Electron affinity
- Te: 1.97 eV
- I: 3.06 eV
- Xe: no stable anion
- Cs: 0.47 eV
- Ba: 0.14 eV
- La: 0.56 eV
- Ce: 0.60 eV
- Pr: 0.11 eV
- Nd: 0.097 eV
- Eu: 0.12 eV